Calculated properties

Calculations on hcp metallic silver (P63/mmc, No. 194) (at 4.5 gigapascals) with PET-OMat-S (machine-learned potential) yield an average volume per atom of 17.0 Å³/atom. Experimentally, Ag (P63/mmc) at ambient pressure has a volume of 17.81 Å³/atom (diffraction). With DFT-LDA, we obtain for RbYS2 (R-3m, No. 166) an average volume per atom of 25.5 Å³/atom. In the lab, it shows a volume of 26.95 Å³/atom (302 K, diffraction). Calculations on KNaC6Cl (R3m, No. 160) (spin-restricted) with r2SCAN+rVV10 yield an average volume per atom of 14.5 Å³/atom. Calculations on Zr2P3Se (P4mm, No. 99) with r2SCAN+rVV10 yield an average volume per atom of 17.5 Å³/atom. Calculations on Ba3AcFe4O12 (Im-3m, No. 229) with r2SCAN+U yield an average volume per atom of 12.5 Å³/atom. Calculations on KMgAs (P4/nmm) with GGA-PBEsol yield an average volume per atom of 26.4 Å³/atom. With r2SCAN meta-GGA, we obtain for SrSc3P3 (Pmma, No. 51) an average volume per atom of 22.9 Å³/atom. With r2SCAN meta-GGA, we obtain for Ca2ZnGa3 (P6/mmm, No. 191) an average volume per atom of 21.4 Å³/atom.